{"compound": "intermetallic Ba₄Pt", "space_group": "P2/m", "method": "r²SCAN+rVV10", "energy of formation [eV/atom]": -0.4}
{"compound": "lithium barium zirconium sulfide Li₂Ba₂ZrS₅", "space_group": "C2/m", "system": "biaxial ε∥ = +1%, (001) plane", "method": "PBEsol", "remark": "doubtful", "mean electronic relative permittivity": 6.226, "long-wavelength refractive index (mean over directions)": 2.495}
{"compound": "Cr5SiB2", "space_group": "I4/mcm", "method": "r2SCAN", "volume [Å³/atom]": 10}
{"compound": "intermetallic La₄NiGa₃", "space_group": "Pmm2", "method": "r2SCAN", "width of hyperbolic range [eV]": 0.00, "mean interband ε2 from 800 to 2500 nm": 36}
{"compound": "intermetallic La₃Rh₃Ga₈", "space_group": "C2/m", "method": "r2SCAN", "permittivity at 633 nm (ε1)": -1.2, "permittivity at 633 nm (ε2)": 23}
{"compound": "wurtzite CuI", "space_group": "P63mc", "method": "HSE06", "volume [Å³/atom]": 28, "experiment": "volume = 28.51 Å³/atom (diffraction)"}
{"compound": "yttrium tin nitride Y₅Sn₃N₈", "space_group": "R3̄m", "method": "PBEsol", "energy of formation [eV/atom]": -0.9}
{"compound": "intermetallic Mn₂NiPt₈", "space_group": "C2/m", "method": "r²SCAN + SOC", "orbital moments (spins along [0.17 0 1], Mn) [μB]": 0.030, "orbital moments (spins along [0.17 0 1], Ni) [μB]": 0.020, "orbital moments (spins along b, Mn) [μB]": 0.033, "orbital moments (spins along b, Ni) [μB]": 0.029}